{"formula": "Ta₃Bi₄", "sg": "I4/mmm, #139", "xc": "MS2", "calculated band gap [eV]": 0.00}
{"formula": "RbKCdH₄", "sg": "Cmcm, #63", "xc": "r2SCAN + SOC", "valence spin splitting [meV]": 0.00, "valence spin splitting coefficient α [eV Å]": 0.00, "conduction spin splitting [meV]": 0.00, "conduction spin splitting coefficient α [eV Å]": 0.00}
{"formula": "Hg₃S₂Se", "sg": "Cc, #9", "xc": "PBEsol", "reflectance at 589 nm [%]": 33.61, "refractive index at 589 nm": 3.341, "extinction coefficient at 589 nm": 1.134, "refractive index at 193 nm": 2.182, "extinction coefficient at 193 nm": 1.292}
{"formula": "glassy GaGeSe (atomic ratio Ga:Ge:Se = 25:14:61)", "xc": "r2SCAN+rVV10", "remark": "a learned potential made the glass; this method failed its lab check; its conductivities tend to be low", "Allen-Feldman thermal conductivity (100 K) [W/(m K)]": 0.177, "Allen-Feldman thermal conductivity (150 K) [W/(m K)]": 0.193, "Allen-Feldman thermal conductivity (200 K) [W/(m K)]": 0.200, "Allen-Feldman thermal conductivity (250 K) [W/(m K)]": 0.204, "Allen-Feldman thermal conductivity (400 K) [W/(m K)]": 0.209, "Allen-Feldman thermal conductivity (500 K) [W/(m K)]": 0.210}
{"formula": "Pd₅CuGe", "sg": "C2/c, #15", "xc": "r²SCAN", "reflectance (450 nm) [%]": 57, "reflectance (550 nm) [%]": 61, "reflectance (633 nm) [%]": 63, "reflectance (650 nm) [%]": 64}
{"formula": "HfTiAsP", "sg": "P-3m1, #164", "xc": "r²SCAN", "interband ε2 (0.5 eV)": 48, "interband ε2 (0.75 eV)": 42, "interband ε2 (1 eV)": 36, "interband ε2 (1.25 eV)": 30, "interband ε2 (1.5 eV)": 23, "interband ε2 (2 eV)": 20}
{"formula": "LiNO3", "sg": "R-3c", "xc": "r²SCAN", "remark": "without LO-TO splitting", "highest zone-center phonon frequency [cm-1]": 1405, "experiment": "highest zone-centre phonon 1385 cm⁻¹ (single crystal, polarized Raman spectroscopy)"}
{"formula": "KLa₂NbO₆", "sg": "C2/m, #12", "case": "(001)-plane biaxial strain: +1%", "xc": "HSE06", "lowest optical phonon at the zone centre (negative if imaginary) [cm⁻¹]": 87.06}